DFT results

Formula; Symmetry; Case; Method; Result; experiment
RhLi₆KO₆; R-3m; -; DFT-r2SCAN; "energy above the convex hull 0.0 meV atom⁻¹; cohesive energy per atom 4.06 eV atom⁻¹; DOS(E_F) 0.20 per eV per atom; γ_bare 6.4 mJ/(mol K²); D_calc 3.44 g/cm3"; -
Ge₂S₅; P-1; -; r2SCAN+rVV10; "heat capacity at constant volume (50 K) 42.0 J/(mol K); heat capacity at constant volume (100 K) 84.0 J/(mol K); heat capacity at constant volume (200 K) 133.0 J/(mol K); heat capacity at constant volume (298 K) 152.6 J/(mol K); heat capacity at constant volume (600 K) 168.7 J/(mol K); heat capacity at constant volume (1000 K) 172.2 J/(mol K)"; -
Ti₄Si₃Ge; Cmmm; -; PBEsol+DMFT; γ_el 11.648 mJ/(mol K²); -
Pd3InSn2; P-6m2; -; PBEsol+DMFT; γ_el 5.844 mJ/(mol K²); -
Fe₃MnSi₄; R3; -0.8% biaxial strain in the (0001) plane; PBEsol+DMFT; γ_el 26.344 mJ/(mol K²); -
actinium iodide (AcI3); P2₁/m; temperature: 300; PET-OMat, anharmonic (SCPH), at 300 K, on a structure that the potential relaxed and DFT didn't; S_vib (300 K, SCPH, MLIP) 218.8 J/(mol K); -
SnGeSi₂O₈; Immm; -; DFT-r2SCAN; "minimum optical phonon frequency ω_min at the Γ point (imaginary modes negative) 150.0 cm-1; mean coefficient of linear thermal expansion at T = 300 K 4.627 ppm/K; Grüneisen γ(300 K) 1.262; isobaric heat capacity C_p at T = 300 K 193.8 J/(mol K); entropy at 298.15 K 143.4 J/(mol K)"; -
Ba12SrCa6; R-3; -; DFT-r2SCAN; "energy above the convex hull 46 meV atom⁻¹; cohesive energy per atom 2.00 eV atom⁻¹; DOS(E_F) 1.03 per eV per atom; γ_bare 46.0 mJ/(mol K²); D_calc 2.87 g/cm3"; -
MoZrN; P31m; -; PBEsol+DMFT; γ_el 2.778 mJ/(mol K²); -
Mn7Ni4Al5; P4mm; -; r2SCAN, quasi-harmonic to first order, at constant pressure, with the electrons' part, if any; heat capacity at constant pressure at 300 K (r2SCAN) 376 J/(mol K); -
SrBa₃As₂N; Immm; -; r2SCAN+rVV10; "energy above the convex hull 70 meV atom⁻¹; cohesive energy per atom 3.93 eV atom⁻¹; DOS(E_F) 0.54 per eV per atom; γ_bare 8.89 mJ/(mol K²); D_calc 5.06 g/cm3"; -
Ru₅TaTi₆; Immm; -; DFT-r2SCAN; "energy above the convex hull 73 meV atom⁻¹; cohesive energy per atom 6.26 eV atom⁻¹; DOS(E_F) 0.67 per eV per atom; γ_bare 18.8 mJ/(mol K²); D_calc 9.08 g/cm3; formation energy with SOC -0.635 eV atom⁻¹"; -
SnNi₃Zn₄Mg₂₄O₃₂; I4/mmm; -; a learned potential, harmonic, at constant volume, without any electrons' part, on a structure that the potential relaxed and DFT didn't; constant-volume heat capacity C_V at 298 K (MLIP, harmonic approximation) 1222 J/(mol K); -
V3Cr; Fm-3m; -; DFT-PBEsol; "mean coefficient of linear thermal expansion at T = 300 K 7.616 ppm/K; Grüneisen γ(300 K) 1.571; isobaric heat capacity C_p at T = 300 K 95.32 J/(mol K); entropy at 298.15 K 106.44 J/(mol K)"; -
cadmium diphosphide (CdP2); I4₁22; -; PET-OMAD-S (machine-learned potential); "mean coefficient of linear thermal expansion at T = 300 K 7.384 ppm/K; Grüneisen γ(300 K) 0.652; isobaric heat capacity C_p at T = 300 K 66.54 J/(mol K); entropy at 298.15 K 91.59 J/(mol K)"; CdP2 (P43212): heat capacity = 68.19 J/(mol K) (300 K)
Fe₂YGeP; I4mm; -; PBEsol+DMFT; γ_el 8.015 mJ/(mol K²); -
In₉Rh₄Sc₁₁; Cmmm; -; DFT-r2SCAN; "energy above the convex hull 0.0 meV atom⁻¹; cohesive energy per atom 4.41 eV atom⁻¹; DOS(E_F) 0.44 per eV per atom; γ_bare 25.0 mJ/(mol K²); D_calc 6.50 g/cm3"; -
In₃V₂Zr₄C₃; C2/c; -; DFT-r2SCAN; "energy above the convex hull 51 meV atom⁻¹; cohesive energy per atom 5.83 eV atom⁻¹; DOS(E_F) 0.42 per eV per atom; γ_bare 11.8 mJ/(mol K²); D_calc 7.09 g/cm3"; -
Co3Pt; I4/mmm; -; PBEsol+DMFT; γ_el 51.40 mJ/(mol K²); -
Ga₂STe₂; Imm2; -; DFT-r2SCAN; "mean coefficient of linear thermal expansion at T = 300 K 10.16 ppm/K; Grüneisen γ(300 K) 0.578; isobaric heat capacity C_p at T = 300 K 118.00 J/(mol K); entropy at 298.15 K 190.50 J/(mol K)"; -
GeMoO₄; I4₁md; -; r2SCAN+U; "vibrational entropy S_vib at T = 50 K 3.0 J/(mol K); vibrational entropy S_vib at T = 100 K 16.2 J/(mol K); vibrational entropy S_vib at T = 200 K 54.6 J/(mol K); vibrational entropy S_vib at T = 298 K 92.4 J/(mol K); vibrational entropy S_vib at T = 600 K 179.4 J/(mol K); vibrational entropy S_vib at T = 1000 K 251.4 J/(mol K)"; -
Pd₃S; I-4; -; DFT-r2SCAN; "energy above the convex hull 103 meV atom⁻¹; cohesive energy per atom 3.98 eV atom⁻¹; DOS(E_F) 0.30 per eV per atom; γ_bare 2.80 mJ/(mol K²); D_calc 9.75 g/cm3"; Pd3S (orthorhombic high-temperature phase, Ama2): density = 9.57 g/cm³ (quenched, X-ray)
Cu₂Pd₄Ca; I4/mmm; -; DFT-r2SCAN; "energy above the convex hull 77 meV atom⁻¹; cohesive energy per atom 4.06 eV atom⁻¹; DOS(E_F) 0.32 per eV per atom; γ_bare 5.18 mJ/(mol K²); D_calc 8.89 g/cm3"; -
Al₃CuSc₂; P6₃/mmc; -; DFT-r2SCAN; "energy above the convex hull 6 meV atom⁻¹; cohesive energy per atom 4.30 eV atom⁻¹; DOS(E_F) 0.64 per eV per atom; γ_bare 9.06 mJ/(mol K²); D_calc 3.81 g/cm3"; -